DFT results

Crystal & Symmetry & Case & Method & Remark & Result & lab value \\
\hline
BaCuGa$_3$ intermetallic & I4mm, no. 107 & +2.4% (001) biaxial strain & r²SCAN & - & electronic density of states near the Fermi level (within about 0.2 eV) 0.416 states/eV per atom; elastic strain energy 6.204 meV atom⁻¹; average in-plane normal stress (+ tensile, − compressive) 1.927 GPa & - \\
Sb in Pt at 900 K & - & - & r²SCAN & - & E$_{seg}$ at the most stable site -0.933 eV; ΔV per solute atom 4.456 Å^3 & - \\
Y$_3$IrGa$_3$ intermetallic & Cmcm, no. 63 & - & r²SCAN & the magnetic order is undecided & magnetic moment 0.06 μB/atom & - \\
TeSeO$_4$ & Pmmn, no. 59 & - & r²SCAN+rVV10 & - & average volume per atom 15.5 Å^3/atom & TeSeO4 (P1): volume = 15.14 Å³/atom (diffraction) \\
Ca$_2$HgO$_2$Cl$_2$ & C2/m, no. 12 & - & r²SCAN & - & ΔH$_f$ -2.31 eV per atom & - \\
dibarium silicide & Pnma, no. 62 & - & r²SCAN & - & mean atoms-in-molecules (AIM) charge on Ba 1.09 e; mean atoms-in-molecules (AIM) charge on Si -2.18 e & - \\
ErDy2Tl3Te6 & C2/m, #12 & - & r²SCAN+rVV10 shifted to the HSE06 gap & - & n (E ∥ b, λ = 589 nm) 3.47; index of refraction along a at a wavelength of 589 nm 3.47; index of refraction at 589 nm for light polarized perpendicular to the ab-plane 3.55 & - \\
monoclinic ZrO2 & P21/c & C on O's site next to N on O's site & HSE & a level of C_O–N_O may be missing & pair binding energy (positive if bound) for E$_F$ at midgap 2.98 eV; pair binding energy (positive if bound) for E$_F$ at the CBM -0.40 eV; pair binding energy (positive if bound) for neutral pair from neutral constituents 3.03 eV & - \\
Ag$_2$HfF$_6$ (silver hafnium fluoride) & P$\bar{6}$2m, no. 189 & silver self-interstitial (Ag$_{\mathrm{i}}$) & r²SCAN with HSE06 band edges & - & (+1/-1) thermodynamic transition level above the valence band edge 3.48 eV; (+1/-1) thermodynamic transition level below the conduction band edge 1.09 eV & - \\
m-hafnium dioxide & - & aluminum–sulfur defect pair (Al$_{\mathrm{Hf}}$–S$_{\mathrm{O}}$) & PBE0 & a level of Al_Hf–S_O may be missing & pair binding energy (positive if bound) for (Al$_{\mathrm{Hf}}$–S$_{\mathrm{O}}$)$^{•••}$ formed from Al$_{\mathrm{Hf}}$′ + S$_{\mathrm{O}}^{••••}$ 4.08 eV; pair binding energy (positive if bound) for (Al$_{\mathrm{Hf}}$–S$_{\mathrm{O}}$)′ formed from Al$_{\mathrm{Hf}}$′ + S$_{\mathrm{O}}^{×}$ 1.47 eV & - \\
ScAl$_3$N$_4$ (scandium aluminum nitride) & Cm, no. 8 & vacancy on the scandium sublattice (V$_{\mathrm{Sc}}$) & r²SCAN with HSE06 band edges & further charges may be stable & (-1/-2) thermodynamic transition level above the valence band edge 2.68 eV; (-1/-2) thermodynamic transition level below the conduction band edge 2.35 eV; (-2/-3) thermodynamic transition level above the valence band edge 3.18 eV; (-2/-3) thermodynamic transition level below the conduction band edge 1.85 eV & - \\
CdInSbTe & R3m, no. 160 & - & r²SCAN+rVV10 & - & incompressibility 44 GPa & - \\
Ima2 Sr2In2O5(100) on Pm-3m RbMnF3(100) & - & - & r²SCAN+rVV10 & - & minimum distance across the interface d$_{min}$ 1.96 Å & - \\
Ag$_4$Ni$_3$Sb$_2$O$_{10}$ & C2/m, no. 12 & - & r²SCAN+U & - & average vibrational frequency of the silver atoms 113 cm^-1; average vibrational frequency of the nickel atoms 232 cm^-1; average vibrational frequency of the antimony atoms 236 cm^-1; average vibrational frequency of the oxygen atoms 467 cm^-1 & - \\
InAlO$_3$ (indium aluminum oxide) & C2/m, no. 12 & - & BEEF-vdW & - & calculated energy band gap 1.76 eV & - \\
rock-salt PbSe & Fm-3m & Se on Pb's site, in the growth that favours it most & r²SCAN+rVV10 with HSE06 band edges & - & defect formation energy at the valence band maximum (q = +1) 1.52 eV; defect formation energy at the valence band maximum (q = 0) 1.39 eV; defect formation energy at the valence band maximum (q = -2) 1.75 eV & - \\
Ir$_4$Si$_5$ (iridium silicide) & P2$_1$/m, no. 11 & Ir 4f core electrons, reference: iridium, in space group 225 & r²SCAN & - & binding energy relative to the Fermi level 60.69 eV; core-level ΔE$_b$ -0.11 eV; core-level shift excluding final-state screening -0.66 eV; relaxation contribution to the binding energy shift 0.55 eV & - \\
TiNb$_3$N$_4$ (titanium niobium nitride) & Pm$\bar{3}$m, no. 221 & (211) surface plane, top layer half a layer of Nb$_2$N$_2$, then TiNbN$_2$ & r²SCAN & - & work function 3.89 eV & - \\
CaCuPuS$_3$ (calcium copper plutonium sulfide) & Cmcm, no. 63 & - & HSE & - & calculated smallest valence-to-conduction band separation at the same k-point 1.72 eV & - \\
YPtGa$_5$ intermetallic & P4/mmm, no. 123 & - & r²SCAN & - & color coordinate L* 81; CIELAB a* -2; b* 1; C* (CIELAB color) 2 & - \\
InSiTe$_3$ & P$\bar{3}$1m, no. 162 & - & r²SCAN & - & magnetic moment 0.00 μB/atom & - \\
FrGdZnPo$_3$ & Cmcm, no. 63 & - & r²SCAN+rVV10 & - & E above hull 0.0 meV atom⁻¹; mass density 7.62 g/cm³; formation energy per atom including spin-orbit coupling -0.932 eV per atom & - \\
MgHgSn2As4 & I-4 & La on Hg's site & r²SCAN+rVV10 with HSE06 band edges & further charges may be stable & (+1/0) thermodynamic transition level above the valence band edge 0.45 eV; (+1/0) thermodynamic transition level below the conduction band edge 0.00 eV & - \\
RuVO$_4$ (ruthenium vanadium oxide) & Pc, no. 7 & - & r²SCAN & - & site magnetic moment (max.) 0.44 μB; μ_0M_s 0.00 T; absolute DOS spin polarization at E$_F$ 0.00 %; magnetic energy difference ΔE = E$_{other}$ − E$_{FM}$ (lowest-energy other order) -11.8 meV per magnetic atom & - \\